r2SCAN+D3(BJ) predicts that Sn2S2SeTe (P3m1, No. 156) (uniaxial [1-100] strain of -0.5%) has a lattice parameter along the a axis of 3.790 angstrom, a c lattice constant of 12.45 angstrom, a crystallographic density D_x of 5.430 g/cm³, a mean nearest-neighbour (NN) spacing of 2.669 angstrom, a smallest first-neighbour distance of tin of 2.605 angstrom and a largest Sn–ligand distance in the first coordination shell of 2.895 angstrom.
DFT-r2SCAN predicts that Sc2ZrNiCu2Ga3 (Amm2, No. 38) has a lattice parameter along the a axis of 3.470 angstrom, a b-axis length of 12.00 angstrom, a c lattice constant of 6.866 angstrom, a crystallographic density D_x of 6.693 g/cm³ and a mean nearest-neighbour (NN) spacing of 2.589 angstrom.
DFT-r2SCAN predicts that oxygen on the nitrogen site (7-fold site) in Li4Sr3Si2N6 (C2/m, No. 12) (on 1 of 18 sublattice sites) has a lattice parameter along the a axis of 6.160 angstrom, a b-axis length of 9.647 angstrom, a c lattice constant of 6.154 angstrom, a mean nearest-neighbor distance d_NN of the dopant site of 1.722 angstrom and a relative change in mean atomic volume of 0.051 %.
DFT-PBEsol predicts that Be2Zn3SSe4 (I-4m2, No. 119) has a lattice parameter along the a axis of 3.790 angstrom, a c lattice constant of 27.17 angstrom, a crystallographic density D_x of 4.784 g/cm³ and a mean nearest-neighbour (NN) spacing of 2.313 angstrom.
DFT-r2SCAN gives rubidium hydrosulfide (Cmcm, No. 63) a lattice parameter along the a axis of 4.962 angstrom, a b-axis length of 7.206 angstrom, a c lattice constant of 8.718 angstrom, a crystallographic density D_x of 2.526 g/cm³, a mean nearest-neighbour (NN) spacing of 2.005 angstrom and a smallest first-neighbour distance of sulfur of 1.347 angstrom.
DFT-r2SCAN gives zinc on the calcium site in beta-calcium nitride (on 1 of 18 sublattice sites) a lattice parameter along the a axis of 6.138 angstrom, a c lattice constant of 16.44 angstrom, an average of the 4 shortest interatomic distances from the doping site of 2.475 angstrom and a relative change in mean atomic volume of -1.612 %.
DFT-r2SCAN gives silver on the tungsten site in D019 WIr3 (on 1 of 6 sublattice sites) a lattice parameter along the a axis of 5.506 angstrom, a c lattice constant of 4.422 angstrom, an average of the 12 shortest interatomic distances from the doping site of 2.782 angstrom and a relative change in mean atomic volume of 0.486 %.
HSE06+D3 predicts that C8H16N2O8S2 (P-1, No. 2) (external pressure of 6 GPa) has a lattice parameter along the a axis of 5.059 angstrom, a b-axis length of 5.993 angstrom, a c lattice constant of 9.664 angstrom, a crystallographic density D_x of 2.012 g/cm³, a mean nearest-neighbour (NN) spacing of 1.138 angstrom and a smallest first-neighbour distance of hydrogen of 1.022 angstrom. Experimentally, C8H16N2O8S2 (P-1) has a = 5.254, b = 6.59, c = 10.342 Å (single crystal, 125 K, single-crystal X-ray diffraction, on the paper's own axes).
r2SCAN+D3(BJ) predicts that Br substituting for Te (site 2 of 2) in Pt3Se4Te2 (R3) (1 in 8) has a lattice parameter along the a axis of 6.638 angstrom, a c lattice constant of 15.66 angstrom, an average of the 3 shortest interatomic distances from the doping site of 2.646 angstrom and a relative change in mean atomic volume of 0.381 %.
MS2 predicts that HgCdSBr (Cmmm) has a lattice parameter along the a axis of 9.660 angstrom, a b-axis length of 16.750 angstrom and a c lattice constant of 5.425 angstrom.
DFT-r2SCAN predicts that BaPdZn2 (R3m, No. 160) has a lattice parameter along the a axis of 4.456 angstrom, a c lattice constant of 16.97 angstrom, a crystallographic density D_x of 6.392 g/cm³, a mean nearest-neighbour (NN) spacing of 2.744 angstrom and a shortest interatomic distance of 2.578 angstrom.
DFT-r2SCAN predicts that In3Ga2P3Sb2 (F222, No. 22) has a lattice parameter along the a axis of 5.980 angstrom, a b-axis length of 5.978 angstrom, a c lattice constant of 30.09 angstrom, a crystallographic density D_x of 5.066 g/cm³, a mean nearest-neighbour (NN) spacing of 2.548 angstrom and an average bond length from P to its 4 closest atoms of 2.534 angstrom.
DFT-r2SCAN predicts that germanium on the gallium site (site 1 of 5) in Ba2CuGa7 (Cmm2, No. 35) (on 1 of 21 sublattice sites) has a lattice parameter along the a axis of 6.355 angstrom, a b-axis length of 6.352 angstrom, a c lattice constant of 10.80 angstrom, an average of the 5 shortest interatomic distances from the doping site of 2.682 angstrom and a relative change in mean atomic volume of -0.074 %.
r2SCAN+D3(BJ) gives YBrClI (P-1) (-0.5% uniaxial strain along [010]) a lattice parameter along the a axis of 7.896 angstrom, a b-axis length of 7.916 angstrom, a c lattice constant of 7.982 angstrom, a crystallographic density D_x of 4.513 g/cm³, a mean nearest-neighbour (NN) spacing of 2.849 angstrom and a smallest first-neighbour distance of chlorine of 2.700 angstrom.
DFT-r2SCAN predicts that 6H-zinc sulfide (external pressure of 1.5 GPa) has a lattice parameter along the a axis of 3.786 angstrom, a c lattice constant of 18.58 angstrom, a crystallographic density D_x of 4.210 g/cm³, a mean nearest-neighbour (NN) spacing of 2.319 angstrom, a smallest first-neighbour distance of sulfur of 2.319 angstrom and a largest S–ligand distance in the first coordination shell of 2.323 angstrom. Experimentally, ZnS (6H, P63mc) at ambient pressure has a = 3.82, c = 18.72 Å and a density of 4.099 g/cm³.
DFT-r2SCAN predicts that Ag3TaSe4 (P-43m) has a lattice parameter along the a axis of 6.231 angstrom, a crystallographic density D_x of 5.632 g/cm³ and a mean nearest-neighbour (NN) spacing of 2.528 angstrom.
DFT-r2SCAN gives Ca2Ag2GaSn3 (Cm) (at 0.5 GPa) a lattice parameter along the a axis of 11.37 angstrom, a b-axis length of 4.620 angstrom, a c lattice constant of 7.193 angstrom, a crystallographic density D_x of 6.354 g/cm³, a mean nearest-neighbour (NN) spacing of 2.894 angstrom and an average of the 9 shortest interatomic distances from the Ag site of 3.030 angstrom.
r2SCAN+D4 predicts that NaCl-type lanthanum nitride has a lattice parameter along the a axis of 5.291 angstrom. As measured, it has a = 5.28 Å (rock-salt).
revPBE+D3 predicts that indium(III) bromide (C2/m, No. 12) has a lattice parameter along the a axis of 6.733 angstrom, a b-axis length of 11.662 angstrom, a c lattice constant of 6.659 angstrom and a crystallographic angle β of 109.29 deg. Measurements on it find a = 6.646, b = 11.641, c = 6.633 Å (diffraction, on the paper's own axes).
DFT-PBEsol gives TiMnCoGa (F-43m) a lattice parameter along the a axis of 5.780 angstrom, a crystallographic density D_x of 7.963 g/cm³, a mean nearest-neighbour (NN) spacing of 2.503 angstrom, a smallest first-neighbour distance of manganese of 2.503 angstrom and a largest Mn–ligand distance in the first coordination shell of 2.503 angstrom.
DFT-PBEsol gives GdPd2Si2 (I4/mmm, No. 139) (uniaxial [001] strain of -1.5%) a lattice parameter along the a axis of 4.137 angstrom, a c lattice constant of 9.787 angstrom, a crystallographic density D_x of 8.450 g/cm³, a mean nearest-neighbour (NN) spacing of 2.530 angstrom, a smallest first-neighbour distance of palladium of 2.437 angstrom and a largest Pd–ligand distance in the first coordination shell of 2.437 angstrom.
HSE06+D3 gives Ba3Sr2Ti5O15 (C2/m, No. 12) a lattice parameter along the a axis of 16.581 angstrom, a b-axis length of 5.532 angstrom, a c lattice constant of 6.775 angstrom and a crystallographic angle β of 105.80 deg.
DFT-r2SCAN predicts that Al7P2AsSb4 (R3m, No. 160) has a lattice parameter along the a axis of 4.174 angstrom, a c lattice constant of 71.88 angstrom, a crystallographic density D_x of 3.733 g/cm³ and a mean nearest-neighbour (NN) spacing of 2.499 angstrom.
DFT-r2SCAN gives K2TlVSe4 (I-42m, No. 121) (external pressure of 1.5 GPa) a lattice parameter along the a axis of 7.747 angstrom, a c lattice constant of 7.635 angstrom, a crystallographic density D_x of 4.707 g/cm³, a mean nearest-neighbour (NN) spacing of 2.608 angstrom, a smallest first-neighbour distance of potassium of 3.203 angstrom and a largest K–ligand distance in the first coordination shell of 3.203 angstrom.
DFT-r2SCAN gives Zr2Co2Ag (Immm, No. 71) (-1.5% (001) biaxial strain) a lattice parameter along the a axis of 4.198 angstrom, a b-axis length of 5.198 angstrom, a c lattice constant of 7.475 angstrom, a crystallographic density D_x of 8.311 g/cm³, a mean nearest-neighbour (NN) spacing of 2.440 angstrom and a smallest first-neighbour distance of silver of 2.589 angstrom.
DFT-r2SCAN predicts that In substituting for Rh in La2IrRhP2O2 (P-4m2) (1 in 4) has a lattice parameter along the a axis of 4.088 angstrom, an average of the 4 shortest interatomic distances from the doping site of 2.531 angstrom and a relative change in mean atomic volume of 2.356 %.
DFT-r2SCAN gives Ga3Al2N5 (I-4m2, No. 119) (external pressure of 6 GPa) a lattice parameter along the a axis of 3.121 angstrom, a c lattice constant of 22.00 angstrom, a crystallographic density D_x of 5.165 g/cm³, a mean nearest-neighbour (NN) spacing of 1.902 angstrom, a smallest first-neighbour distance of gallium of 1.926 angstrom and a largest Ga–ligand distance in the first coordination shell of 1.933 angstrom.
DFT-HSE06 gives LiAgC2 (P-6m2, No. 187) a lattice parameter along the a axis of 3.829 angstrom, a c lattice constant of 5.331 angstrom, a crystallographic density D_x of 3.405 g/cm³, a mean nearest-neighbour (NN) spacing of 1.704 angstrom, a smallest first-neighbour distance of silver of 2.047 angstrom and a largest Ag–ligand distance in the first coordination shell of 2.047 angstrom.
B3LYP predicts that lanthanum hexaboride (Pm-3m, No. 221) has a lattice parameter along the a axis of 4.164 angstrom. In the lab, LaB6 (Pm-3m) shows a = 4.153 Å (cubic, CsCl type).
DFT-r2SCAN gives SnGe (Imm2, No. 44) a lattice parameter along the a axis of 4.329 angstrom, a b-axis length of 14.21 angstrom, a c lattice constant of 7.492 angstrom, a crystallographic density D_x of 5.515 g/cm³, a mean nearest-neighbour (NN) spacing of 2.571 angstrom and a smallest first-neighbour distance of germanium of 2.489 angstrom.
DFT-HSE06 gives MgLu2TiO6 (P21/c) a lattice parameter along the a axis of 5.216 angstrom, a b-axis length of 5.532 angstrom, a c lattice constant of 9.183 angstrom, a crystallographic density D_x of 7.848 g/cm³, a mean nearest-neighbour (NN) spacing of 2.007 angstrom and an interaxial angle β in the conventional cell of 124.2 deg.
DFT-r2SCAN gives RhNi2Mg3 (P4/mmm) a lattice parameter along the a axis of 3.064 angstrom, a c lattice constant of 8.986 angstrom, a crystallographic density D_x of 5.770 g/cm³ and a mean nearest-neighbour (NN) spacing of 2.627 angstrom.